Within r2SCAN+D4, Hg2CdS3 (Cmc2_1, orthorhombic) is found to have a volume of 25.5 A^3/atom. sodium hydrosulfide (I4/m, tetragonal) (biaxial ε∥ = +1.2%, (001) plane) was studied in PBEsol+D3, where its volume equals 16.2 A^3/atom. Within PBEsol, In6AgZnAu4Y4Ca2 (Imm2, orthorhombic) is found to have a volume of 22.2 A^3/atom. Within HSE06, antifluorite Mg2Ge (Fm-3m) is found to have a volume of 21.6 A^3/atom. Within optPBE-vdW, Pt5Ba (P6/mmm, hexagonal) is found to have a volume of 20.0 A^3/atom. Within PBEsol, Ni2P (I4/mcm) is found to have a volume of 11.3 A^3/atom. Experimentally, Ni2P (P-62m) has a volume of 11.17 Å³/atom (diffraction). Within HSE06, AlLa3C (Pm-3m, cubic) is found to have a volume of 28.5 A^3/atom. Within PBEsol, Zr2CrN (R-3m) is found to have a volume of 15.0 A^3/atom. Al4PtNiSr2 (Amm2, orthorhombic) was studied in r2SCAN, where its volume equals 21.6 A^3/atom. Within r2SCAN+rVV10, Pd3MgO7 (R-3, rhombohedral) is found to have a volume of 11.7 A^3/atom. ordered HfRuSi0.5Ge0.5 (P-6m2, hexagonal) (1:1 superlattice) was studied in AM05, where its volume equals 15.9 A^3/atom. Within r2SCAN, Al4MnBa (Pmma, orthorhombic) is found to have a volume of 21.7 A^3/atom.